CoF2 (rutile, P42/mnm, Z = 2) | measured | unit cell volume 70.1 Å³
RbBr (Fm-3m, Z = 4, diffraction) | measured | unit cell volume 322.1 Å³
Ge (diamond, Fd-3m, 8 atoms per cell, single crystal, 298 K, undoped) | measured | unit cell volume 181.1 Å³
Mg2Hg2SF6 (cubic, Fd-3m, Z = 8) | measured | unit cell volume 1224 Å³